Simulation summary

compound & symmetry & system & functional & remark & result & measured \\
\hline
NaAuP2 & C2/c & - & r2SCAN & - & energy separation ΔE to the next valence band 0.93 eV & - \\
C$_{3}$H$_{5}$AuClN & P2$_{1}$/m & P = 0.5 GPa & r²SCAN+D3(BJ) & - & a 4.238 Å; lattice parameter b 6.099 Å; length of lattice vector c 9.899 Å; D$_{calc}$ 3.751 g cm⁻³; mean distance to the closest neighbouring atom 1.285 Å; distance from hydrogen to the closest atom in its first coordination shell 1.088 Å & C3H5AuClN (P21/m): a = 4.463, b = 6.301, c = 10.063 Å (single crystal, 203 K, single-crystal X-ray diffraction, on the paper's own axes) \\
Mg$_{4}$Ni & Ibam & - & r2SCAN & - & energy width ΔE of the hyperbolic window 0.00 eV; avg. Im ε$_{inter}$ for λ from 800 to 2500 nm 49 & - \\
In$_{5}$Ga$_{2}$Sb$_{7}$ & F222 & cadmium substituting for indium (CdIn) (site 2 of 3), 10% Cd doping & r2SCAN & doubtful: the cells may differ in a second way, such as a distortion that only some of them made, so their differences needn't come from the stated change & a 3.250 Å; lattice parameter b 8.046 Å; length of lattice vector c 56.60 Å; average nearest-neighbor distance at the 6-coordinate dopant site 3.073 Å; relative change in mean atomic volume -0.037 % & - \\